DFT results

PdAu2O4 (palladium gold oxide) (I4_1/a)
functional: HSE06
calculated band gap: 1.2 eV

Cu2B2S3 (C2/m)
functional: HSE06
calculated band gap: 2.8 eV

Ca3PbS4 (calcium lead sulfide) (Pmmm)
functional: HSE06
calculated band gap: 2.7 eV

SrHF (P-62m)
functional: HSE06
calculated band gap: 4.9 eV

Li3Sb (Fm-3m), +1% uniaxial strain along [111]
functional: LDA
calculated band gap: 0.7 eV
measured: unstrained Li3Sb (β, Fm-3m): band gap 1.25 eV

Li5H4F (R3m)
functional: DD-r2SCANH
calculated band gap: 7.1 eV

AlYO3 (aluminum yttrium oxide) (P3m1)
functional: LDA (VWN)
calculated band gap: 2.9 eV

ordered In0.75Al0.25P (P-4m2)
functional: PBE0
calculated band gap: 2.6 eV
measured: In0.75Al0.25P (alloy, P63mc): band gap 2.05 eV (nanostructure, 300 K, cathodoluminescence)

Tl2SbF5 (Fmm2)
functional: vdW-DF-cx
calculated band gap: 3.5 eV

rocksalt MgS, +3% strain along the [001] axis, no transverse cell relaxation
functional: PBE
calculated band gap: 2.6 eV

ordered GeSe0.5Te0.5 (Cm)
functional: HSE06
calculated band gap: 0.8 eV

CdI2 (cadmium iodide) (R-3m)
functional: HSE06+D3
calculated band gap: 3.2 eV
measured: CdI2 (phase not stated): band gap 3.1 eV (bulk)